{"compound": "Zn2SrN2", "space_group": "#164", "method": "DFT (PBEsol)", "lowest optical phonon at the zone centre (negative if imaginary) [cm⁻¹]": 129.2, "mean linear thermal expansion coefficient at 300 K [10⁻⁶/K]": 12.02, "thermal expansion coefficient across the c axis at 300 K [10⁻⁶/K]": 10.96, "thermal expansion coefficient along the c axis at 300 K [10⁻⁶/K]": 14.16, "mean Grüneisen parameter at 300 K": 1.641, "heat capacity at constant pressure at 300 K [J/(mol K)]": 108.95}
{"compound": "CuAl2-type NiZr2", "method": "PBEsol with the coupling to phonons", "Sommerfeld coefficient γ [mJ/(mol K²)]": 15.02, "experiment": "Sommerfeld coefficient = 14.55 mJ/(mol K²) (CuAl2 type)"}
{"compound": "Ca2InS2Br3", "space_group": "C2/m", "method": "PET-MAD, harmonic (on a structure that the potential relaxed and DFT didn't)", "ratio of the lowest phonon gap's upper edge to its lower (1 if there is no gap) by a learned potential": 1, "zero-point energy by a learned potential [meV per atom]": 28.4, "vibrational entropy at 298 K by a learned potential [J/(mol K)]": 304.8, "harmonic heat capacity at 298 K by a learned potential [J/(mol K)]": 188.8}
{"compound": "ScGeH", "space_group": "#63", "system": "element: H", "method": "a learned potential, harmonic, on a structure that the potential relaxed and DFT didn't", "ratio of the lowest phonon gap's upper edge to its lower (1 if there is no gap) by a learned potential": 2.5, "zero-point energy by a learned potential [meV per atom]": 78.1, "vibrational entropy at 298 K by a learned potential [J/(mol K)]": 64.2, "mean frequency of H's vibrations by a learned potential [cm⁻¹]": 896, "root-mean-square displacement of H along one axis at 298 K by a learned potential [Å]": 0.149}
{"compound": "ordered Cd0.5Zn0.5Te", "space_group": "#115", "method": "DFT (PBEsol)", "lowest optical phonon at the zone centre (negative if imaginary) [cm⁻¹]": 31.98, "mean linear thermal expansion coefficient at 300 K [10⁻⁶/K]": 6.932, "mean Grüneisen parameter at 300 K": 0.728, "heat capacity at constant pressure at 300 K [J/(mol K)]": 48.66, "entropy at 298.15 K [J/(mol K)]": 88.74}
{"compound": "ilmenite-type magnesium titanate (MgTiO3)", "method": "DFT (PBEsol)", "mean linear thermal expansion coefficient at 300 K [10⁻⁶/K]": 8.052, "mean Grüneisen parameter at 300 K": 1.389, "heat capacity at constant pressure at 300 K [J/(mol K)]": 92.90, "entropy at 298.15 K [J/(mol K)]": 75.10, "experiment": "linear thermal expansion coefficient = 9.2 10⁻⁶/K (313 to 673 K, commercial dielectric ceramic grade), heat capacity = 91.88 J/(mol K) (298 K), standard entropy = 74.6 J/(mol K) (geikelite, 298.15 K)"}
{"compound": "CdSrAsH", "space_group": "#129", "method": "PBEsol, harmonic", "vibrational entropy at 298 K by PBEsol [J/(mol K)]": 129.6, "lowest phonon among the waves that double the cell (negative if imaginary) by PBEsol [cm⁻¹]": 38, "highest phonon at Γ without the LO shift by PBEsol [cm⁻¹]": 844, "mean phonon frequency by PBEsol [cm⁻¹]": 288, "zero-point energy by PBEsol [meV per atom]": 53.6, "ratio of the lowest phonon gap's upper edge to its lower (1 if there is no gap) by PBEsol": 3.9}
{"compound": "zirconium silicon selenide (ZrSiSe)", "space_group": "#129", "method": "PET-OMAD-S (machine-learned potential)", "lowest optical phonon at the zone centre (negative if imaginary) [cm⁻¹]": 109.1, "mean linear thermal expansion coefficient at 300 K [10⁻⁶/K]": 9.522, "mean Grüneisen parameter at 300 K": 1.460, "heat capacity at constant pressure at 300 K [J/(mol K)]": 69.15, "entropy at 298.15 K [J/(mol K)]": 82.56}
{"compound": "Nd4N3S", "space_group": "#221", "method": "PBEsol, quasi-harmonic to first order, at constant pressure, with the electrons' part, if any", "heat capacity at constant pressure at 300 K by PBEsol [J/(mol K)]": 188.0}
{"compound": "Ga4Na", "space_group": "#139", "method": "r2SCAN, quasi-harmonic to first order, at constant pressure, with the electrons' part, if any", "heat capacity at constant pressure at 300 K by r2SCAN [J/(mol K)]": 124.0}
{"compound": "niobium monoxide (NbO)", "space_group": "#221", "method": "r2SCAN, harmonic, at constant volume", "harmonic heat capacity at 298 K by r2SCAN [J/(mol K)]": 40.0, "experiment": "heat capacity = 9.86 cal/(mol K) (298 K)"}
{"compound": "MnP-type WP", "space_group": "Pnma", "method": "PET-OMAD, quasi-harmonic to first order, at constant pressure (on a structure that the potential relaxed and DFT didn't)", "heat capacity at constant pressure at 300 K by a learned potential [J/(mol K)]": 43.8}
{"compound": "Na2MnTeO6", "space_group": "R3", "method": "a learned potential, quasi-harmonic to first order, at constant pressure, on a structure that the potential relaxed and DFT didn't", "heat capacity at constant pressure at 300 K by a learned potential [J/(mol K)]": 187}
{"compound": "Pt3Ti2Zr3", "space_group": "#193", "method": "PET-MAD, by thermodynamic integration", "melting point by a universal potential [K]": 1456, "heat of fusion by a universal potential [kJ/mol]": 153.6, "change of volume on melting by a universal potential [%]": 3.8}
{"compound": "lithium zinc antimonide (LiZnSb)", "space_group": "#216", "system": "temperature: 300", "method": "self-consistent phonons (a learned potential corrected by r2SCAN, on DFT's structure as the potential relaxed it when warm)", "vibrational free energy at 300 K by SCPH in a potential corrected to r2SCAN [meV per atom]": -23.6, "vibrational entropy at 300 K by SCPH in a potential corrected to r2SCAN [J/(mol K)]": 103.5, "temperature from which it is stable by SCPH in a potential corrected to r2SCAN [K]": 0.0, "anharmonicity σ, without zero-point motion, at 300 K by SCPH in a potential corrected to r2SCAN": 0.29}
{"compound": "Ti2NiMgO6", "space_group": "#146", "method": "PBEsol, harmonic, at constant volume", "harmonic heat capacity at 298 K by PBEsol [J/(mol K)]": 187}
{"compound": "ordered Zr0.25Ti0.75H", "space_group": "#47", "system": "element: H", "method": "a learned potential, harmonic, at constant volume, on a structure that the potential relaxed and DFT didn't", "harmonic heat capacity at 298 K by a learned potential [J/(mol K)]": 24.8}
{"compound": "aluminum niobate (AlNbO4)", "space_group": "#15", "method": "PET-OMAD-S (machine-learned potential)", "lowest optical phonon at the zone centre (negative if imaginary) [cm⁻¹]": 169.4, "mean linear thermal expansion coefficient at 300 K [10⁻⁶/K]": 8.733, "mean Grüneisen parameter at 300 K": 1.811, "heat capacity at constant pressure at 300 K [J/(mol K)]": 106.74, "entropy at 298.15 K [J/(mol K)]": 85.80, "experiment": "AlNbO4 (C2/m): heat capacity = 98.88 J/(mol K) (polycrystal, 273 K, DSC)"}
{"compound": "wurtzite zinc oxide (ZnO)", "system": "external pressure of 8 GPa", "method": "PET-OMAD-S (machine-learned potential)", "lowest optical phonon at the zone centre (negative if imaginary) [cm⁻¹]": 76.11, "mean linear thermal expansion coefficient at 300 K [10⁻⁶/K]": 0.540, "mean Grüneisen parameter at 300 K": 0.100, "heat capacity at constant pressure at 300 K [J/(mol K)]": 39.26, "entropy at 298.15 K [J/(mol K)]": 45.14, "experiment": "ZnO (hexagonal, P63mc) at ambient pressure: linear thermal expansion coefficient = 5.9 10⁻⁶/K (298 to 773 K), heat capacity = 40.2 J/(mol K) (single crystal); ZnO (zincite, P63mc) at ambient pressure: Grüneisen parameter = 0.814 (298 K), standard entropy = 43.9 J/(mol K) (298 K)"}
{"compound": "ordered Mg0.25Zn0.75Te", "space_group": "#215", "method": "PET-OMAD-S (machine-learned potential)", "mean linear thermal expansion coefficient at 300 K [10⁻⁶/K]": 6.650, "mean Grüneisen parameter at 300 K": 0.661, "heat capacity at constant pressure at 300 K [J/(mol K)]": 47.94, "entropy at 298.15 K [J/(mol K)]": 80.86}
{"compound": "BaHgSbH", "space_group": "P3m1", "system": "element: Ba", "method": "r2SCAN, harmonic, at constant volume", "harmonic heat capacity at 298 K by r2SCAN [J/(mol K)]": 82.8}
{"compound": "rock-salt NaCl", "space_group": "Fm-3m", "method": "DFT (PBE)", "mean linear thermal expansion coefficient at 300 K [10⁻⁶/K]": 41.26, "mean Grüneisen parameter at 300 K": 1.706, "heat capacity at constant pressure at 300 K [J/(mol K)]": 51.08, "entropy at 298.15 K [J/(mol K)]": 74.30, "experiment": "linear thermal expansion coefficient = 40 10⁻⁶/K (halite, 273 to 373 K), Grüneisen parameter = 1.63 (298 K, from measured expansion, compressibility, heat capacity), heat capacity = 50.5 J/(mol K) (298 K), standard entropy = 72.5 J/(mol K) (halite, 298 K)"}
{"compound": "TaCsB2O6", "space_group": "#31", "method": "PBEsol, harmonic", "ratio of the lowest phonon gap's upper edge to its lower (1 if there is no gap) by PBEsol": 1.31, "zero-point energy by PBEsol [meV per atom]": 91.4, "vibrational entropy at 298 K by PBEsol [J/(mol K)]": 212}
{"compound": "Bi2Mg2Ca", "space_group": "#164", "system": "external pressure of 2 GPa", "method": "PET-OMAD-S (machine-learned potential)", "entropy at 298.15 K [J/(mol K)]": 194.25}
{"compound": "ordered CuI0.5Br0.5", "space_group": "#115", "method": "PET-OMAD-S (machine-learned potential)", "mean linear thermal expansion coefficient at 300 K [10⁻⁶/K]": 13.28, "mean Grüneisen parameter at 300 K": 1.220, "heat capacity at constant pressure at 300 K [J/(mol K)]": 49.20, "entropy at 298.15 K [J/(mol K)]": 89.10}
{"compound": "MgCu2", "space_group": "Fd-3m", "method": "DFT (PBEsol)", "lowest optical phonon at the zone centre (negative if imaginary) [cm⁻¹]": 111.8, "mean linear thermal expansion coefficient at 300 K [10⁻⁶/K]": 15.30, "mean Grüneisen parameter at 300 K": 1.712, "heat capacity at constant pressure at 300 K [J/(mol K)]": 72.48, "entropy at 298.15 K [J/(mol K)]": 94.50, "experiment": "heat capacity = 73.47 J/(mol K) (291 to 373 K, mean over 18-100 C), standard entropy = 97.9 J/(mol K) (cubic, 298 K)"}
{"compound": "potassium sulfide (K2S)", "space_group": "#225", "method": "PET-OMAD-S (machine-learned potential)", "mean linear thermal expansion coefficient at 300 K [10⁻⁶/K]": 31.83, "mean Grüneisen parameter at 300 K": 1.551, "heat capacity at constant pressure at 300 K [J/(mol K)]": 75.63, "entropy at 298.15 K [J/(mol K)]": 118.98, "experiment": "heat capacity = 75 J/(mol K) (298 K)"}
{"compound": "Hg2CaSrO4", "space_group": "#166", "method": "a learned potential, harmonic, at constant volume, on a structure that the potential relaxed and DFT didn't", "harmonic heat capacity at 298 K by a learned potential [J/(mol K)]": 167.2}
{"compound": "B2 InLa", "method": "DFT (PBEsol)", "mean linear thermal expansion coefficient at 300 K [10⁻⁶/K]": 11.95, "mean Grüneisen parameter at 300 K": 1.391, "heat capacity at constant pressure at 300 K [J/(mol K)]": 50.66, "entropy at 298.15 K [J/(mol K)]": 99.34}
{"compound": "GaMgEr", "space_group": "#189", "method": "r2SCAN, quasi-harmonic to first order, at constant pressure, with the electrons' part, if any", "heat capacity at constant pressure at 300 K by r2SCAN [J/(mol K)]": 72.6}
{"compound": "AgPd6Gd", "space_group": "#225", "method": "PBEsol, harmonic, at constant volume", "harmonic heat capacity at 298 K by PBEsol [J/(mol K)]": 192.8}
{"compound": "TaCu2Ga", "space_group": "Fm-3m", "method": "DFT (PBEsol)", "lowest optical phonon at the zone centre (negative if imaginary) [cm⁻¹]": 151.5, "mean linear thermal expansion coefficient at 300 K [10⁻⁶/K]": 12.55, "mean Grüneisen parameter at 300 K": 2.250, "heat capacity at constant pressure at 300 K [J/(mol K)]": 99.40, "entropy at 298.15 K [J/(mol K)]": 156.96}